DFT results

Formula  Symmetry  System  Method  Remark  Result  experiment
FeRh$_2$Cu$_2$  R$\bar{3}$m  -  r2SCAN  -  μ$_{0M}$ 0.90 T; electron spin polarisation at ε$_F$ -40 %  -
Sc$_2$Hf$_2$Sn$_2$C  I4/mmm  -  r2SCAN  -  normalized volume derivative of the magnetic moment, (V/M)(dM/dV) 3.14; bulk modulus 99.9 GPa  -
NbZn$_2$Al  P4/mmm  -  r2SCAN  -  mean atomic volume 15.0 Å^3/atom  -
Sr3SnTe4  R3m  -  HSE06  -  theoretical min. direct gap 1.18 eV; theoretical E$_{gap}$ with SO coupling 1.05 eV  -
α-germanium selenide  -  -  r²SCAN+rVV10  without LO-TO splitting  top zone-centre optical mode 235 cm^-1  GeSe (gamma, hexagonal layered, P63mc): highest zone-centre phonon = 269 cm⁻¹ (Raman spectroscopy)
barium indate  Pmm2  -  r2SCAN  -  Kurtz–Perry effective second-harmonic generation coefficient d$_{KP}$ 4.05 pm/V; max. d$_{SHG}$ (all polarizations parallel) 5.83 pm/V; Miller's delta 0.104 pm/V  -
Ca$_3$SnS$_4$  P4/mmm  -  r2SCAN  -  hull distance 34 meV/atom; cohesive energy E$_c$ 4.60 eV atom⁻¹; theoretical density 3.23 g/cm3; energy of formation including the spin-orbit interaction -1.930 eV atom⁻¹  -
Zr$_{20.9}$Si$_{9.4}$Sr$_{4.5}$O$_{65.2}$ glass  -  -  r²SCAN+rVV10  a learned potential made the glass  harmonic phonon specific heat at 500 K 0.600 J/(g K); harmonic phonon specific heat at 600 K 0.624 J/(g K)  -
BaNiRuAs$_2$  I$\bar{4}$m2  -  r2SCAN  -  optical dielectric constant (real part, 633 nm) -0.52; optical dielectric constant (imaginary part, 633 nm) 11  -
hexagonal gallium nitride  -  substitutional tungsten impurity at the gallium site (WGa)  DD-RSH-CAM  further charges may be stable  FWHM at 300 K of the luminescence from electron capture by a centre of charge +3 0.58 eV  -
SnZnS$_2$  -  nanosheet, 2L, θ = 180°, S-over-hollow registry  PBEsol  -  N(E) within ~0.2 eV of E$_F$ 0.284 states/eV per atom  -
hemusite (Cu$_6$SnMoS$_8$)  -  external pressure of 8 GPa  HSE06  -  mean atomic volume 18.1 Å^3/atom  -
Sc$_4$NiGa$_{12}$  Im$\bar{3}$m  -  r2SCAN  -  L* 83; colour parameter a* -1; b* (CIELAB color) 0.00; colour coordinate C* (CIELAB) 1  -
chromium(III) sulfate  R$\bar{3}$  (0001) face, top layer CrO$_3$, then 3 O  r²SCAN+U  -  outward shift δz of outer O atoms with respect to mid-slab -0.18 Å; outward shift δz of outer Cr atoms with respect to mid-slab -0.98 Å  -
AlCu$_3$  P4/mmm  -  PBEsol  -  room-temperature resistivity 4.0 uOhm cm  -
SrBeBiH  P$\bar{3}$m1  elements: metals  r2SCAN  another defect is cheaper  lowest formation energy of an A$_B$ + B$_A$ antisite defect pair 4.16 eV  -
Na$_3$La$_2$CeTe$_6$  C2/m  -  r²SCAN+rVV10  -  electron DOS effective mass 9.3 m0; effective density of states for electrons at T = 300 K 7.1e+20 cm⁻³; energy of the next same-spin conduction band above the lowest conduction band 0.00 eV; effective hole mass for density of states calculations 20 m0; N$_v$ at 300 K 2.2e+21 cm⁻³; splitting between the top valence band and the next same-spin band 0.78 eV  -
C$_8$H$_{20}$Cu$_2$I$_2$N$_4$S$_4$  P$\bar{1}$  external pressure of 1 GPa  r²SCAN+D3(BJ)  doubtful: the cell may not be fully relaxed  cell parameter a 7.203 Å; length of lattice vector b 7.837 Å; c-axis lattice parameter 9.011 Å  C8H20Cu2I2N4S4 (P-1): a = 7.429, b = 8.076, c = 9.614 Å (single crystal, 296 K, single-crystal X-ray diffraction, on the paper's own axes)
calcium scandate  Pnma  -  r2SCAN  -  1D RMS atomic displacement (O, 0 K) 5.4 pm; 1D RMS atomic displacement (O, 300 K) 7.2 pm; 1D RMS atomic displacement (Ca, 0 K) 4.6 pm; 1D RMS atomic displacement (Ca, 300 K) 7.5 pm; 1D RMS atomic displacement (Sc, 0 K) 3.9 pm; 1D RMS atomic displacement (Sc, 300 K) 6.2 pm  -
GdVOSe$_2$  C2/m  -  r2SCAN  -  Gd 5d partial density of states at the Fermi level per eV per Gd atom 0.008; Gd 4f partial density of states at the Fermi level per eV per Gd atom 0.004; V 3d partial density of states at the Fermi level per eV per V atom 0.17; O 2p partial density of states at the Fermi level per eV per O atom 0.013; Se 4p partial density of states at the Fermi level per eV per Se atom 0.015  -
Y$_4$Pt$_4$O$_{13}$  Imm2  (010) face  r2SCAN  -  surface formation energy 1.53 J/m²  -
TaNb$_2$W$_3$  P4/mmm  -  r2SCAN  -  formation energy -0.06 eV atom⁻¹  -
Mg$_2$CuAl  P6$_3$/mmc  (0001) face, 12.6 Å slab  r2SCAN  doubtful  work function φ 2.76 eV  -
BaMgF$_4$(010)/BaSnO$_3$(100) interface, fit 3  -  -  r²SCAN+rVV10 with HSE06 band edges  -  VBO (film relative to the substrate) -2.32 eV; CBO (film relative to the substrate) 4.56 eV  -
La$_2$PtZn$_3$Al$_4$  P$\bar{4}$m2  -  r2SCAN  -  L* 80; colour parameter a* -1; b* (CIELAB color) 3; colour coordinate C* (CIELAB) 3  -
Fe$_2$CoSn  F$\bar{4}$3m  -  r2SCAN  -  spectral position of the reflectivity minimum 700 nm; reflectance at the dip 57 %  -
KAgC2  P4/mmm  -  LDA  -  lowest optical-branch frequency at the BZ center (negative for an imaginary mode) 61.80 cm^-1  -
Nb$_2$O$_2$(Se$_2$O$_5$)(SeO$_3$)$_2$  Pc  substitutional nitrogen impurity at the oxygen site (NO), crystallographic site 2a located at 0.18, 0.01, 0.05  r²SCAN with HSE06 band edges  -  number of unpaired electrons per defect of charge +3 0.00; number of unpaired electrons per defect of charge +2 1; number of unpaired electrons per defect of charge +1 0.00; number of unpaired electrons per defect of charge -1 0.00  -
SrMgS$_2$  P4/mmm  -  PET-OMAD-S (machine-learned potential)  -  lowest optical-branch frequency at the BZ center (negative for an imaginary mode) -81.06 cm^-1  -
Hf2Zr2C2SeS  P-6m2  P-6m2 order with 37% unlike pairs  r2SCAN  -  N(E) within ~0.4 eV of E$_F$ 0.207 states/eV per atom; energy difference ΔE with respect to the P$\bar{6}$m2 arrangement having 32% dissimilar-atom pairs 0.779 meV/atom  -
P-3c1 Mg4Ta2O9(0001) on Pnma GeSe(100)  -  -  r²SCAN+rVV10 with HSE06 band edges  -  VBO (film relative to the substrate) -1.81 eV; CBO (film relative to the substrate) 2.75 eV  -
Sc$_4$Bi$_2$SbSe  P2/m  -  r²SCAN+rVV10  -  formation energy -1.15 eV atom⁻¹  -